Simulation summary

Formula, Space group, Theory, Remark, Result, observed
KLu2NbO6, R3, DFT-HSE06, -, elastic modulus C33 182.1 GPa; elastic modulus C44 49.21 GPa; Poisson's ratio νH in the Hill approximation 0.305; vL (polycrystal) 5.422 km/s; isotropic aggregate VS 2.872 km/s; Debye temperature from elastic wave velocities 395.3 K, -
LiMgSeCl, No. 160, DFT-PBEsol, -, elastic modulus C33 44.17 GPa; elastic modulus C44 8.15 GPa; Poisson's ratio νH in the Hill approximation 0.353; vL (polycrystal) 4.222 km/s; isotropic aggregate VS 2.014 km/s; Debye temperature from elastic wave velocities 233.9 K, -
Rh3Ag2Sb, P-3m1, DFT-HSE06, -, elastic modulus C33 304.4 GPa; elastic modulus C44 38.08 GPa; Poisson's ratio νH in the Hill approximation 0.393; vL (polycrystal) 4.492 km/s; isotropic aggregate VS 1.883 km/s; Debye temperature from elastic wave velocities 253.5 K, -
K₂Zn(CN)₄, No. 227, revPBE+D3, -, elastic modulus C33 22.7 GPa; elastic modulus C44 2.8 GPa; elastic modulus C66 2.8 GPa, -
Pd₂Cu₂Zn, No. 139, DFT-HSE06, -, elastic modulus C33 160.6 GPa; elastic modulus C44 85.16 GPa; Poisson's ratio νH in the Hill approximation 0.343; vL (polycrystal) 4.582 km/s; isotropic aggregate VS 2.238 km/s; Debye temperature from elastic wave velocities 314.8 K, -
Ti2Ge, I4/mcm, DFT-PBEsol, -, elastic modulus C33 275.4 GPa; elastic modulus C44 121.8 GPa; Poisson's ratio νH in the Hill approximation 0.216; vL (polycrystal) 6.763 km/s; isotropic aggregate VS 4.070 km/s; Debye temperature from elastic wave velocities 534.2 K, -
TaZn5, P-62m, DFT-PBEsol, -, elastic modulus C33 216.7 GPa; elastic modulus C44 84.81 GPa; intraband plasma frequency ωp (isotropic average) 3.880 eV; intraband plasma frequency ωp (E ∥ ab) 4.342 eV; free-carrier plasma energy in the c direction 2.730 eV; directionally averaged resistivity–mean free path product 12.98 10⁻¹⁶ Ω m², -
orthorhombic Ni₂Si, -, optB88-vdW, -, elastic modulus C33 316 GPa; elastic modulus C44 42.6 GPa; elastic modulus C66 60.4 GPa, -
Hf₄MnPd₃, No. 123, DFT-HSE06, -, elastic modulus C33 248.6 GPa; elastic modulus C44 50.05 GPa; Poisson's ratio νH in the Hill approximation 0.360; vL (polycrystal) 4.181 km/s; isotropic aggregate VS 1.954 km/s; Debye temperature from elastic wave velocities 251.8 K, -
SrCaPCl, P3m1, DFT-PBEsol, -, elastic modulus C33 65.78 GPa; elastic modulus C44 4.80 GPa; Poisson's ratio νH in the Hill approximation 0.359; vL (polycrystal) 4.449 km/s; isotropic aggregate VS 2.084 km/s; Debye temperature from elastic wave velocities 224.1 K, -
LuMnO₃, No. 185, r²SCANh, -, elastic modulus C33 371 GPa; elastic modulus C44 110 GPa; elastic modulus C66 60.1 GPa, -
zinc-blende BAs, -, DFT (LDA), -, elastic modulus C33 290 GPa; elastic modulus C44 156 GPa; elastic modulus C66 156 GPa, "C44 = 149 GPa (cubic, single crystal, 298 K)"
YNi2B2C, I4/mmm, MS2, -, elastic modulus C33 299 GPa; elastic modulus C44 68.1 GPa; elastic modulus C66 145 GPa, "C33 = 256.1 GPa (77 K, ultrasonic phase method), C44 = 64.4 GPa (300 K, ultrasound), C66 = 142 GPa (300 K, ultrasound)"
SrAg2Sn3, P6/mmm, HSEsol, -, elastic modulus C33 128.5 GPa; elastic modulus C44 7.62 GPa; Poisson's ratio νH in the Hill approximation 0.354; vL (polycrystal) 3.422 km/s; isotropic aggregate VS 1.625 km/s; Debye temperature from elastic wave velocities 185.2 K, -
Ti3V3MoCo, R-3, DFT-PBEsol, -, elastic modulus C33 178.1 GPa; elastic modulus C44 42.26 GPa; Poisson's ratio νH in the Hill approximation 0.435; vL (polycrystal) 5.551 km/s; isotropic aggregate VS 1.881 km/s; Debye temperature from elastic wave velocities 264.3 K, -
VCr7, I4/mmm, DFT-PBEsol, -, elastic modulus C33 520.1 GPa; elastic modulus C44 97.53 GPa; Poisson's ratio νH in the Hill approximation 0.300; vL (polycrystal) 7.611 km/s; isotropic aggregate VS 4.071 km/s; Debye temperature from elastic wave velocities 602.7 K, -
zinc-blende GaAs, -, DFT-PBEsol, -, elastic modulus C33 109 GPa; elastic modulus C44 55.0 GPa; elastic modulus C66 55.0 GPa, "C44 = 59.4 GPa (at room temperature, on a single crystal)"
YGaCl₆, No. 148, DFT-r2SCAN, -, elastic modulus C33 66.30 GPa; elastic modulus C44 29.77 GPa; Poisson's ratio νH in the Hill approximation 0.216; vL (polycrystal) 4.237 km/s; isotropic aggregate VS 2.549 km/s; Debye temperature from elastic wave velocities 289.3 K, -
ZrSi2, Cmcm, revTPSS, -, elastic modulus C33 294 GPa; elastic modulus C44 118 GPa; elastic modulus C66 121 GPa, -
La₂Zn₃Al₆, No. 189, DFT-PBEsol, -, elastic modulus C33 152.8 GPa; elastic modulus C44 57.84 GPa; Poisson's ratio νH in the Hill approximation 0.188; vL (polycrystal) 5.758 km/s; isotropic aggregate VS 3.570 km/s; Debye temperature from elastic wave velocities 433.6 K, -
LiYbMn₂P₂, No. 164, DFT-r2SCAN, not the ground state; doubtful, elastic modulus C33 205.9 GPa; elastic modulus C44 85.00 GPa; Poisson's ratio νH in the Hill approximation 0.224; vL (polycrystal) 5.723 km/s; isotropic aggregate VS 3.413 km/s; Debye temperature from elastic wave velocities 470.1 K, -
alpha-Ti, P63/mmc, DFT-PBEsol, -, elastic modulus C33 198 GPa; elastic modulus C44 42.6 GPa; elastic modulus C66 47.8 GPa, "C33 = 180.7 GPa (single crystal, 300 K), C44 = 47 GPa (hcp, single crystal), C66 = 35.2 GPa (hexagonal, single crystal, 298 K)"
NbPtSi, No. 129, DFT-PBEsol, -, elastic modulus C33 413.9 GPa; elastic modulus C44 89.39 GPa; intraband plasma frequency ωp (isotropic average) 4.137 eV; intraband plasma frequency ωp (E ∥ ab) 3.546 eV; free-carrier plasma energy in the c direction 5.118 eV; directionally averaged resistivity–mean free path product 15.09 10⁻¹⁶ Ω m², -
RuCu₃Al₄, No. 123, HSE12s, -, elastic modulus C33 171.7 GPa; elastic modulus C44 104.9 GPa; Poisson's ratio νH in the Hill approximation 0.319; vL (polycrystal) 5.878 km/s; isotropic aggregate VS 3.032 km/s; Debye temperature from elastic wave velocities 428.1 K, -
Mo₄Ru₃Al, No. 123, DFT-PBEsol, -, elastic modulus C33 340.3 GPa; elastic modulus C44 160.2 GPa; Poisson's ratio νH in the Hill approximation 0.291; vL (polycrystal) 6.420 km/s; isotropic aggregate VS 3.482 km/s; Debye temperature from elastic wave velocities 474.6 K, -
AlB2-type ZrB₂, No. 191, RPBE, -, elastic modulus C33 415 GPa; elastic modulus C44 240 GPa; elastic modulus C66 245 GPa, "C33 = 436 GPa (hexagonal), C44 = 247.5 GPa (single crystal, 300 K), C66 = 255.4 GPa (single crystal, 300 K, rectangular parallelepiped resonance)"
TlInF6, R-3, DFT-PBEsol, -, elastic modulus C33 55.20 GPa; elastic modulus C44 31.95 GPa; isotropic aggregate VS 1.663 km/s; Debye temperature from elastic wave velocities 219.1 K, -
alpha-Sn, No. 227, r²SCAN+D3, -, elastic modulus C33 68.5 GPa; elastic modulus C44 33.5 GPa; elastic modulus C66 33.5 GPa, C44 = 36.2 GPa (semiconducting form)
defect stannite HgIn₂Te₄, -, r²SCAN+D3, -, elastic modulus C33 39.8 GPa; elastic modulus C44 19.2 GPa; elastic modulus C66 26.1 GPa, "C33 = 44.7 GPa (defect stannite, single crystal, ultrasonic pulse superposition), C44 = 21.4 GPa (defect stannite, single crystal, ultrasonic pulse superposition), C66 = 24.1 GPa (defect stannite, single crystal, ultrasonic pulse superposition)"